cubic HfCu4Au in F-43m / DFT-r2SCAN (remark: metallic, and in good metals electrons carry most of the heat) / electronic contribution to the thermal conductivity at 300 K (Wiedemann–Franz law): 27 W m-1 K-1 / K/G: 2.22 / longitudinal speed of sound: 4.66 km/s / transverse sound velocity: 2.47 km/s / average sound speed v_avg: 2.76 km/s / Debye temp.: 344 K / minimum lattice thermal conductivity: 0.94 W m-1 K-1
Li47TcO23N in Pm / DFT-r2SCAN (remark: the magnetic order is undecided) / magnetic moment per atom: 0.01 μB per atom
tetragonal Ti2FeRh in P4/mmm / DFT-r2SCAN / (ρλ)_max (worst transport axis): 12.5 ×10⁻¹⁶ Ω m² / current spin polarization: 29 %
AlB2-type HfB2 in P6/mmm / DFT-r2SCAN / a-axis length: 3.136 Å / lattice parameter c: 3.481 Å / density ρ: 11.21 g/cm³ / mean nearest-neighbour distance: 2.044 Å / smallest first-neighbour distance of hafnium: 2.511 Å / maximum first-shell Hf–neighbour separation r_max: 2.511 Å [experimental value: a = 3.142, c = 3.476 Å, density = 11.2 g/cm³ (hexagonal, theoretical density)]
monoclinic C17H17NO in P2_1 / r2SCAN+rVV10 / C 2p electron count per atom (filled states): 2.8 / DOS-weighted average of E − E_VBM over occupied C 2p states: -4.67 eV / H 1s electron count per atom (filled states): 0.7 / DOS-weighted average of E − E_VBM over occupied H 1s states: -5.54 eV / O 2p electron count per atom (filled states): 4.7 / DOS-weighted average of E − E_VBM over occupied O 2p states: -2.83 eV
rhombohedral BiAlO3 in R3m / DFT-r2SCAN / Bi 6s electron count per atom (filled states): 1.7 / DOS-weighted average of E − E_VBM over occupied Bi 6s states: -8.15 eV / Bi 6p electron count per atom (filled states): 1.3 / DOS-weighted average of E − E_VBM over occupied Bi 6p states: -3.47 eV / Al 3p electron count per atom (filled states): 0.7 / DOS-weighted average of E − E_VBM over occupied Al 3p states: -4.49 eV
P-3m1 NiTe2(0001) on F-43m GaAs(111)B / r2SCAN+rVV10 / minimum atom–atom distance between film and substrate: 2.38 Å / interfacial dipole shift: 0.03 eV
monoclinic TlHg2Cl5 in P2_1/m, (100)-oriented surface / r2SCAN+rVV10 / valence band maximum below the vacuum level: 6.80 eV
monoclinic PbPrO2Cl in P2_1/m / DFT-HSE06 (remark: 4f levels left out) / calculated minimum vertical gap between the valence and conduction bands: 4.30 eV / calculated energy gap including spin-orbit interaction: 3.96 eV / calculated minimum direct band gap with spin-orbit coupling: 4.18 eV
tetragonal Y5Ag2Bi in I4/mcm / DFT-PBEsol / mean atomic volume: 26.4 Å³/atom
I4/mcm W5Si3(110) on P63/mmc Ti2AlN(0001) / r2SCAN+rVV10 / work of separation per unit area: 5.38 J m⁻² / minimum atom–atom distance between film and substrate: 2.56 Å / work function of the film minus that of the substrate: -0.14 eV
tetragonal Cu2InAlSe4 in I-4, F_Se, growth conditions most conducive to defect formation / r2SCAN with HSE06 band edges / charge-state +1 formation energy (EF at the VB maximum): 1.11 eV / charge-state -1 formation energy (EF at the VB maximum): 3.15 eV
orthorhombic YNiAl4 in Cmcm / DFT-r2SCAN / calculated Eg: 0.00 eV
monoclinic LiSr2Fe2N3 in C2/c / DFT-r2SCAN / incompressibility: 78 GPa
monoclinic ZrO2, Ca_Zr-Ta_Zr / DFT-HSE06 / M_tot (q = -1): 0 μ_B / M_tot (q = -2): 1 μ_B
rhombohedral Li4CrHf3S8 in R-3m / DFT-r2SCAN / spontaneous magnetization: 0.15 T / degree of spin polarisation at the Fermi energy: 31 %
monoclinic NdNiB5O10 in P2_1/c / r2SCAN+U / incompressibility: 167 GPa
monoclinic Y6As2TeS3 in C2/m / DFT-r2SCAN / incompressibility: 84 GPa
orthorhombic ScMnIr in Imma / DFT-PBEsol / calculated Eg: 0.00 eV
orthorhombic Na3Pm2(BO3)3 in Amm2 / DFT-r2SCAN (remark: 4f levels left out) / convex hull distance ΔE_hull: 0.0 meV atom⁻¹ / density ρ: 4.45 g/cm³
Ruddlesden-Popper Ba2SnO4, biaxially strained by -1.6% in the (001) plane / optB88-vdW / calculated direct band gap: 2.607 eV
rhombohedral RbErSeS in R3m / r2SCAN+rVV10 shifted to the HSE06 gap (remark: 4f levels left out) / direct absorption onset at α = 1 μm⁻¹: 3.71 eV / calculated onset energy in excess of the band gap Eg: 0.85 eV / direct absorption onset at α = 10 μm⁻¹: 3.82 eV / α at 589 nm (direct transitions only): 0.00 per μm / η_max of an ideal 0.5 μm thick solar cell (direct transitions only): 0.4 %
monoclinic Mg2In2Sn in C2/c / DFT-r2SCAN / dip position in the reflection spectrum: 410 nm / minimum reflectance of the dip: 70 %
BaMn2Ge2 in I4/mmm, (001) surface / DFT-r2SCAN / non-dissociative NH3 adsorption energy with the r2SCAN functional: -0.63 eV